DFT results

| formula | space group | system | measured | method | remark | result |
|---|---|---|---|---|---|---|
| Ca4IrO6 | No. 167 | - | - | PBE0 | - | calculated direct gap E_g^dir 2.15 eV; crystal density 5.31 g/cm^3; energy above the convex hull of competing phases 21 meV/atom |
| GaAl3O6 | Ia-3 | - | GaAl3O6 (alloy, R-3c): band gap 7.88 eV (film, XPS energy-loss onset) | r2SCANh | - | calculated direct gap E_g^dir 6.30 eV; crystal density 4.56 g/cm^3; energy above the convex hull of competing phases 59 meV/atom |
| Zn3Al2S6 | No. 146 | - | - | HSE06 | - | calculated direct gap E_g^dir 3.85 eV |
| Cs2SeBr4Cl2 | No. 139 | - | - | HSE06 | - | calculated direct gap E_g^dir 2.92 eV; calculated energy gap including spin-orbit interaction 2.49 eV |
| C10H8Br2CdN2 | No. 15 | - | - | HSE06 | - | calculated direct gap E_g^dir 3.60 eV; calculated energy gap including spin-orbit interaction 3.50 eV |
| Cu3Ta7O19 | No. 5 | - | - | r2SCAN+U | - | calculated direct gap E_g^dir 2.05 eV |
| Ni2VO3(PO4) | No. 8 | - | - | r2SCAN+U | - | calculated direct gap E_g^dir 2.73 eV |
| ZnInGeAs3 | No. 8 | - | - | HSE06 | - | calculated direct gap E_g^dir 0.31 eV; calculated energy gap including spin-orbit interaction 0.24 eV |
| NiCoMnS3 | No. 11 | - | - | HSE06 | - | calculated direct gap E_g^dir 0.98 eV |
| K2Tm(CO3)(PO4) | P21/m | - | - | HSE06 | 4f levels left out | calculated direct gap E_g^dir 6.36 eV |
| Be4MnSe5 | No. 82 | - | - | HSE06 | - | calculated direct gap E_g^dir 3.70 eV |
| TmAgTe2 | No. 164 | - | - | HSE06 | 4f levels left out | calculated direct gap E_g^dir 1.89 eV; calculated energy gap including spin-orbit interaction 0.91 eV; calculated direct band gap with SOC 1.72 eV |
| TaWO5 | No. 15 | - | - | r2SCAN+U | - | calculated direct gap E_g^dir 1.88 eV; calculated energy gap including spin-orbit interaction 1.70 eV |
| C7H6N2O5 | No. 9 | - | - | HSE06 | - | calculated direct gap E_g^dir 3.69 eV; calculated energy gap including spin-orbit interaction 3.69 eV |
| Tl2Hg3S4 | No. 15 | - | - | HSE06+D3 | - | calculated direct gap E_g^dir 2.36 eV |
| AgIO3 | No. 29 | - | band gap 3.4 eV (approximate value) | LDA | - | calculated direct gap E_g^dir 2.11 eV |
| Tl2U3O8(IO3)4 | No. 2 | - | - | HSE06 | - | calculated direct gap E_g^dir 3.68 eV; calculated energy gap including spin-orbit interaction 3.34 eV; calculated direct band gap with SOC 3.34 eV |
| Sm3IrO7 | No. 6 | - | - | r2SCAN | 4f levels left out | calculated direct gap E_g^dir 0.38 eV; calculated energy gap including spin-orbit interaction 0.42 eV |
| P4S5 | No. 19 | - | - | HSE06 | - | calculated direct gap E_g^dir 3.31 eV |
| CdIn2S4 | No. 227 | on the r2SCAN structure | smallest direct gap 2.47 eV (300 K, photovoltaic effect) | an optimally tuned hybrid with spin-orbit coupling | - | calculated direct gap E_g^dir 2.58 eV |
| CaMnPa2O8 | Cmmm | - | - | HSE06 | - | calculated direct gap E_g^dir 2.99 eV; calculated energy gap including spin-orbit interaction 2.85 eV |
| InBr2Cl | No. 8 | - | - | HSE06 | - | calculated direct gap E_g^dir 3.90 eV; calculated energy gap including spin-orbit interaction 3.75 eV; calculated direct band gap with SOC 3.75 eV |
| Ag2CdSiTe4 | No. 121 | - | - | HSE06 | - | calculated direct gap E_g^dir 1.11 eV; calculated energy gap including spin-orbit interaction 0.88 eV; calculated direct band gap with SOC 0.88 eV |
| Cu2NiO4 | C2/m | - | - | HSE06 | - | calculated direct gap E_g^dir 1.90 eV |
| LiEuF3 | No. 221 | - | - | HSE06 | - | calculated direct gap E_g^dir 3.53 eV |
| cubic CsPbCl3 | - | on the r2SCAN+rVV10 structure | - | an optimally tuned hybrid with spin-orbit coupling | - | calculated direct gap E_g^dir 2.35 eV |
| delafossite CuInO2 | R-3m | - | - | vdW-DF3-opt2 | - | calculated direct gap E_g^dir 0.71 eV |
| MoGe2 | No. 180 | - | - | HSE06 | - | calculated direct gap E_g^dir 0.79 eV |
| Ca5SnSe6 | No. 12 | - | - | r2SCAN+rVV10 | - | calculated direct gap E_g^dir 2.42 eV; calculated energy gap including spin-orbit interaction 2.10 eV |
| EuF2 | No. 225 | - | - | B3LYP | - | calculated direct gap E_g^dir 2.61 eV |
| NaCl-type NaH | - | - | - | HSE06 | - | calculated direct gap E_g^dir 5.87 eV |
| Ba2AsAt | No. 166 | - | - | HSE06 | - | calculated direct gap E_g^dir 1.87 eV; calculated energy gap including spin-orbit interaction 1.78 eV; calculated direct band gap with SOC 1.79 eV |